Computed values

| Crystal | Space group | Theory | Remark | Formation energy [eV/atom] | experiment |
|---|---|---|---|---|---|
| RuVBaO₆ | P312, #149 | HSE | not the ground state | -2.02 | - |
| Ga₂NiCo | Cmcm, #63 | r²SCAN | - | -0.28 | - |
| NiPd₂Si₄ | C2/m, #12 | MACE-MPA-0 (machine-learned potential) | - | -0.33 | - |
| LuY₃La₂O₉ | P3m1, #156 | r²SCAN | - | -3.80 | - |
| baylissite (K₂Mg(CO₃)₂·4H₂O) | - | r2SCAN+rVV10 | - | -1.58 | - |
| Bi₂Ac₃Te | Immm, #71 | GGA-PBEsol | - | -1.21 | - |
| Nb5RuGe2 | P-4m2 | HSE | - | -0.50 | - |
| cubic silicon diarsenide | - | vdW-DF-cx | - | 0.00 | SiAs2 (Pbam): formation enthalpy = -11.1 kJ/mol, or -0.03835 eV/atom (298 K, direct synthesis drop calorimetry) |
| Ge₂Si₇C₃ | Cm, #8 | r²SCAN | - | 0.25 | - |
| CaMnSiO5 | C2/c | r²SCAN | - | -2.80 | - |
| MnRb₂Se₂ | Ibam, #72 | r2SCAN+rVV10 | - | -1.28 | - |
| titanium arsenide | P6₃/mmc, #194 | r²SCAN | - | -1.06 | - |